DFT results

Boltzmann equation in r2SCAN+U run on CuCrO2 in P63/mmc, temperature: 300 (remark: without scattering by spins) finished: average lattice thermal conductivity at 300 K (r2SCAN+U) = 69.7 W m-1 K-1, lattice thermal conductivity along the least conductive direction at 300 K (BTE, r2SCAN+U) = 64.20 W m-1 K-1, κL,max/κL,min at 300 K from the r²SCAN+U phonon BTE = 1.26; vs observed: CuCrO2 (R-3m): thermal conductivity 5.5 W/(m K) (polycrystal, 300 K)
Boltzmann equation in r2SCAN+U run on KGaV2O7 in P21/c, temperature: 300 finished: average lattice thermal conductivity at 300 K (r2SCAN+U) = 1.15 W m-1 K-1, lattice thermal conductivity along the least conductive direction at 300 K (BTE, r2SCAN+U) = 0.95 W m-1 K-1, κL,max/κL,min at 300 K from the r²SCAN+U phonon BTE = 1.56, average phonon linewidth-to-frequency ratio at 300 K from the Boltzmann transport equation with r2SCAN+U = 6.96 %, proportion of κ_lat due to intermode phonon tunnelling at 300 K (Boltzmann transport, r²SCAN+U) = 62.54 %
Boltzmann equation in r2SCAN+U run on Na2PbNiO4 in C2/c, temperature: 300 (remark: without scattering by spins) finished: average lattice thermal conductivity at 300 K (r2SCAN+U) = 3.80 W m-1 K-1, lattice thermal conductivity along the least conductive direction at 300 K (BTE, r2SCAN+U) = 3.13 W m-1 K-1, κL,max/κL,min at 300 K from the r²SCAN+U phonon BTE = 1.59